Simulation summary

BiNaO<sub>3</sub> (Pn-3); r²SCAN; computed band gap 1.29 eV; vs experimental value: BiNaO3 (R-3): band gap = 2.6 eV
Cs2LiIrBr6 (P-3m1), (11-20) surface, 7.4 Å film; PBEsol; computed band gap 1.82 eV
Te<sub>2</sub>Se (P6<sub>3</sub>mc); HSE06; computed band gap 0.80 eV
CuAl0.75In0.25S2 (I-42d), random alloy; HSE06; computed band gap 2.41 eV
almandine (Al<sub>2</sub>Fe<sub>3</sub>Si<sub>3</sub>O<sub>12</sub>); r2SCANh; computed band gap 2.61 eV
MgYAuAg, (110) film, about 7 Å thick, with Cu for the outermost Ag; LDA; computed band gap 0.00 eV
Sc3RhCu2Al3 (P-62m); WC; computed band gap 0.00 eV
RhVTi (Cmmm); r²SCAN; computed band gap 0.00 eV
MnSrSi<sub>2</sub>O<sub>6</sub> (C2/c); HSE06; computed band gap 4.77 eV
KMn2SnBr8 (P-3); r2SCAN+U+rVV10; computed band gap 0.17 eV
NbMn<sub>2</sub>Te<sub>3</sub> (P2<sub>1</sub>/m); HSE06; computed band gap 0.93 eV
PbCa<sub>2</sub>NaCl<sub>8</sub> (P2/m); HSE06; computed band gap 0.83 eV
C<sub>4</sub>H<sub>9</sub>P<sub>7</sub> (P2<sub>1</sub>/m); MS0; computed band gap 0.00 eV
RuSnFeO<sub>6</sub> (P4<sub>2</sub>nm); r²SCAN; computed band gap 0.00 eV
Pt<sub>2</sub>K<sub>3</sub>O<sub>4</sub> (Cmcm); r²SCAN; computed band gap 0.06 eV
SnCuSb (P3m1); HSE06 (remark: doubtful: it relaxed to a cell whose proportions differ from the given one's by over 8%); computed band gap 0.00 eV